DFT results

cubic Zr4N [No. 221] by r2SCAN meta-GGA -> permittivity at 633 nm (ε1) -0.70, permittivity at 633 nm (ε2) 21
Pd2RuF8 [C2/m] by r2SCAN meta-GGA -> bulk modulus 51 GPa
orthorhombic NbNiAl [No. 38], (311)-oriented surface by r2SCAN meta-GGA -> surface energy 2.38 J/m2
tetragonal Zn2SnGeP4 [No. 82], conduction-band electrons by HSE06 with spin–orbit coupling -> Seebeck coefficient at 300 K (doping 1e+18 per cm³) -427 μV/K, Seebeck coefficient at 300 K (doping 1e+19 per cm³) -247 μV/K, Seebeck coefficient at 300 K (doping 1e+20 per cm³) -131 μV/K, Seebeck coefficient at 300 K (doping 1e+21 per cm³) -62 μV/K
orthorhombic Cd3SeS2 [No. 43], S interstitial by HSE06 hybrid DFT -> transition level above valence band (+1/0) 0.39 eV, transition level below conduction band (+1/0) 1.51 eV
La2Zr2O7(110) (Fd-3m)/Ca2Ta2O7(110) (Fd-3m) by r2SCAN+rVV10 with HSE06 band edges -> valence offset (film less substrate) -1.46 eV, conduction offset (film less substrate) 0.37 eV
cubic NaSrP [No. 216] by HSE06 hybrid DFT -> theoretical band gap 2.32 eV
orthorhombic IrSbSe [No. 31] by r2SCAN meta-GGA -> mean electron effective mass 0.41 m_e
tetragonal CaGa2Al6 [No. 123] by r2SCAN meta-GGA -> colour CIELAB (L*) 88, colour CIELAB (a*) 0.00, colour CIELAB (b*) -3, colour CIELAB (C*) 3
tetragonal YSc5Ni4 [No. 123] by r2SCAN meta-GGA -> resistivity times mean free path along worst axis 11.4 ×10⁻¹⁶ Ω m²
monoclinic Cs2H2SSe [No. 6] by rSCAN -> mean electron effective mass 0.40 m_e
tetragonal FrIF4 [No. 140] by r2SCAN meta-GGA -> electron mass (in the ab plane) 0.95 m_e, electron mass (along c) 1.0 m_e
cubic WGaI6 [No. 216] by SOGGA -> volume 38.2 Å³/atom
monoclinic Mn5B2 [No. 15] by HSE06 hybrid DFT (remark: doubtful) -> volume 12.4 Å³/atom
Ir2PtNi [I-4m2] by DFT (PBEsol) -> lowest optical phonon at the zone centre (negative if imaginary) 142.6 cm⁻¹
orthorhombic ordered HgSe0.75S0.25 [No. 31] by HSE06 with spin–orbit coupling -> undoped carriers of each sign (300 K) 6.9e+17 per cm³, undoped carriers of each sign (600 K) 2.8e+18 per cm³, undoped carriers of each sign (900 K) 6.8e+18 per cm³
cubic Hf4Fe7Ge6 [No. 229] by r2SCAN meta-GGA -> electrons per atom (filled shells, Hf 5d) 3.2, band centre from the Fermi level (filled shells, Hf 5d) -2.64 eV, electrons per atom (filled shells, Fe 3d) 6.8, band centre from the Fermi level (filled shells, Fe 3d) -2.13 eV, electrons per atom (filled shells, Ge 4s) 1.4, band centre from the Fermi level (filled shells, Ge 4s) -9.33 eV
Li3Ce3US8 [R-3m] by r2SCAN meta-GGA -> energy above hull 58 meV/atom, cohesive energy 5.04 eV/atom, density 4.31 g/cm³
orthorhombic ZrAu2AsP [No. 59] by r2SCAN+rVV10 -> energy above competing phases 42 meV/atom, states at Fermi level 0.31 per eV per atom
RbCuF3 [I4/mcm], (100) surface, 8.8 Å film by SevenNet-l3i5 (machine-learned potential) -> surface energy 0.22 J/m2
tetragonal Ca3ZnO4 [No. 123], conduction-band electrons by HSE06 with spin–orbit coupling -> Seebeck coefficient at 600 K (doping 1e+18 per cm³) -466 μV/K, Seebeck coefficient at 600 K (doping 1e+19 per cm³) -272 μV/K, Seebeck coefficient at 600 K (doping 1e+20 per cm³) -106 μV/K
tetragonal SrCuPtGa2 [No. 119] by HSE06 hybrid DFT -> density of states within about 0.2 eV of the Fermi level 0.383 states/eV per atom
MgFeAg2 [Pmma] by r2SCAN meta-GGA -> formation energy -0.07 eV/atom
CaYP7O20 [C2/c] by r2SCAN meta-GGA -> field gradient Vzz (Ca) 2.31 ×10²¹ V/m², field gradient's asymmetry (Ca) 0.88, quadrupole coupling size (Ca) 2.28 MHz, highest NQR line (Ca) 0.448 MHz, field gradient Vzz (Y) -1.99 ×10²¹ V/m², field gradient's asymmetry (Y) 0.09
cubic InCr2S4 [No. 227] by r2SCAN meta-GGA -> shear modulus 22.8 GPa, Young's modulus 62.8 GPa, Poisson ratio 0.37, density 4.12 g/cm³, hydrostatic bulk modulus 82.9 GPa, universal anisotropy index 2.3
rhombohedral Al3CrO6 [No. 146] by r2SCAN+U -> bulk over shear modulus 1.64, longitudinal sound speed 10.2 km/s, transverse sound speed 5.94 km/s, mean sound speed 6.59 km/s, Debye temperature 950 K, minimum lattice thermal conductivity 2.9 W/(m K)
melt-quenched amorphous Zn–Al–In–Ga–O (13.2 at.% Zn, 12.8 at.% Al, 11.1 at.% In, 5.5 at.% Ga and 57.4 at.% O) by r2SCAN+rVV10 (remark: a learned potential made the glass) -> mean Born charge (Al) 2.79 e, mean Born charge (Ga) 2.87 e, mean Born charge (In) 3.15 e, mean Born charge (O) -1.99 e, mean Born charge (Zn) 2.09 e
monoclinic Y2RhSb [No. 11] by r2SCAN meta-GGA -> elastic constant (C46) 2.0 GPa
bixbyite In2O3 by r2SCANh -> formation energy -1.85 eV/atom; vs measured: formation enthalpy = -925.8 kJ/mol, or -1.919 eV/atom (298 K, Kubaschewski thermochemical tables)
orthorhombic Sc4As3S [No. 65], -2% biaxial strain in the (001) plane by DFT-LDA -> volume 18.2 Å³/atom
tetragonal Si3Ge2Sn [No. 119], at 1 GPa by r2SCAN meta-GGA -> lowest optical phonon at the zone centre (negative if imaginary) 69.23 cm⁻¹, mean lattice thermal conductivity at 300 K 30.36 W/(m K), lattice thermal conductivity across the c axis at 300 K 35.56 W/(m K), mean lattice thermal conductivity at 300 K with a single isotope of each element 33.91 W/(m K)
tetragonal NbRh3Ga2 [No. 123] by r2SCAN meta-GGA -> absorption of a small sphere in water (400 to 700 nm) 13 μm²/μm³, absorption of a small sphere in water (700 to 1350 nm) 4.9 μm²/μm³